DFT results

When Fe6Ni2Pt (C2/m) is calculated with r2SCAN, the second-order elastic constant C46 is 2.1 GPa. We ran PBEsol on cubic AgAlSn (No. 216) (using the PtAlSn cell parameters) and found that its bulk resistivity at room temperature is 14.2 μΩ cm. When tetragonal LaNiRhSi2 (No. 119) is calculated with r2SCAN, the R at λ = 450 nm is 43 %, the R at λ = 550 nm is 42 %, the R at λ = 633 nm is 43 % and the R at λ = 650 nm is 44 %. We ran HSE06 on Sr substituting for Cs (Sr(Cs)) in tetragonal CsNaTe (No. 129) and found that its donor level (+/0) above Ev is 2.84 eV and its donor level (+/0) below Ec is 0.06 eV. We ran r2SCAN on tetragonal AsMnNdO (No. 129) and found that its abs(CQ) for As is 27.3 MHz and its As NQR frequency ν_NQR (highest line) is 13.6 MHz. Experimentally, CaSe (B1, Fm-3m) has a refractive index of 2.274 (at 589 nm). We ran r²SCAN, of the electrons alone, at long wavelengths on cubic CaSe (calcium selenide) (No. 216) and found that its linear birefringence is 0.000 and its index of refraction is 1.911. When Co3PdAl4 (P4/mmm) is calculated with r2SCAN, the logarithmic volume derivative of the magnetic moment is 2.38 and the bulk modulus B is 174 GPa. We ran r2SCAN on the (110) surface of W4B3 (C2/m) (11.8 Å film) and found that its electron work function is 3.96 eV. When tetragonal Ga3Nb (No. 139) (+0.8% [001] uniaxial strain) is calculated with PBEsol, the min. optical phonon freq. at Γ (imag. as negative) is 84.90 cm^-1, the phonon-limited in-plane resistivity ρab at 300 K is 24.89 μΩ cm, the phonon resistivity ρph parallel to c at T = 300 K is 24.17 μΩ cm, the λep is 0.127 and the mean free path of electrons at 300 K is 24.82 nm. When Al substituting for Ir in CaIrO3 (Cmcm) (1 in 6) is calculated with r²SCAN+SOC, the density of states within about 0.4 eV of the Fermi energy is 0.409 states/eV per atom. We ran PET-MAD-S 1.6 (machine-learned potential) on orthorhombic Cu3GeLa4 (No. 25) and found that its volume per atom is 25.2 Å³/atom. When trigonal Cl6CsHgMo (No. 149) is calculated with r²SCAN+U+rVV10, the dNN(Mo–Cl) is 2.47 Å, the dNN(Hg–Cl) is 2.68 Å and the dNN(Cs–Cl) is 3.42 Å. We ran r2SCAN on monoclinic AgO12Pd7 (No. 10) and found that its volume per atom is 11.4 Å³/atom. When monoclinic ordered Sr0.5Ca0.5O2 (No. 5) (ε_biax = -1.5% in the (001) plane) is calculated with PET-OMat-S (machine-learned potential) (remark: without LO-TO splitting), the highest phonon wavenumber at q = 0 (without LO–TO splitting) is 850 cm^-1. Measurements on NbPt2 (Immm) find a volume of 15.60 Å³/atom (diffraction). We ran PBEsol on NbPt2 (Fd-3m) and found that its volume per atom is 16.2 Å³/atom. We ran r²SCAN+U on monoclinic LaMnO4 (No. 14) (300 K) and found that its lattice thermal conductivity κL of an individual 100 nm crystallite along the a axis is 2.2 W m-1 K-1, its b-axis κph within one 100 nm crystallite is 1.6 W m-1 K-1 and its κL ∥ c (within one 100 nm grain) is 1.9 W m-1 K-1.